Computed values

Calculations on Ag1 Pd1 Sr2 (R3m) with HSE06 hybrid DFT yield a density of states within about 0.2 eV of the Fermi level of 0.528 states/eV per atom, a mean Fermi velocity of 5.587 10⁵ m/s, a shear modulus (Hill average) of 8.18 GPa, a Young's modulus (Hill average) of 21.91 GPa, an elastic constant C11 of 51.79 GPa and an elastic constant C12 of 34.94 GPa.
Calculations on Zr3Ru4Ga (P4/mmm) with r2SCAN meta-GGA yield a states at the Fermi level of 0.23 per eV per atom.
Calculations on lanthanum niobate (LaNbO4) (I41/amd) with r2SCAN meta-GGA yield a quadrupole coupling size (Nb) of 93.7 MHz, a highest NQR line (Nb) of 15.6 MHz, a field gradient Vzz (O) of 0.95 ×10²¹ V/m², a field gradient's asymmetry (O) of 0.34, a quadrupole coupling size (O) of 0.586 MHz and a highest NQR line (O) of 0.172 MHz.
Calculations on Pd1 Tb1 Tl1 (P-62m) with r2SCAN meta-GGA yield a mean interband ε2 from 800 to 2500 nm of 29.
Calculations on a neutral vacant magnesium site (Va_Mg) in Bi2 Mg6 N1 (Fm-3m) (36-atom cell) with HSE12s yield a density of states within about 0.4 eV of the Fermi level of 0.166 states/eV per atom.
With r2SCAN and HSE06, we obtain for Gd5 Lu3 O12 (I212121) (remark: signs depend on the cell's orientation) a piezoelectric stress coefficient (e14) of 0.01 C/m², a piezoelectric stress coefficient (e25) of 0.01 C/m² and a piezoelectric stress coefficient (e36) of 0.03 C/m².
With r2SCAN meta-GGA, we obtain for La10 Mg1 O30 Ti7 (P3) an energy above hull of 16 meV/atom, a cohesive energy of 6.93 eV/atom and a density of 6.23 g/cm³.
Experimentally, unstrained B2O3 (P3121) has a volume of 9.05 Å³/atom (diffraction). With MACE-MPA-0 (machine-learned potential), we obtain for boron oxide-I (+1.5% uniaxial strain along [0001]) a volume of 10 Å³ per atom.
Calculations on Hf1 O4 Sn1 (I41/a) with r2SCAN shifted to the HSE06 gap yield a refractive index at 589 nm (across c) of 2.13 and a refractive index at 589 nm (along c) of 2.05.
With r2SCAN+rVV10, we obtain for Os1 Pt4 Th5 (I4/m) a net magnetic moment of 0.0 μB per atom.
Calculations on S3 Se1 Sn2 (P-1) (-0.8% biaxial strain in the (100) plane) with rVV10 yield a volume of 25 Å³ per atom.
With r2SCAN meta-GGA, we obtain for Ba1 In2 Ir1 Mg1 (P4/mmm) a nearest neighbours (Mg–Ir) of 2.56 Å, a nearest neighbours (Ir–In) of 2.59 Å and a nearest neighbours (Ba–In) of 3.64 Å.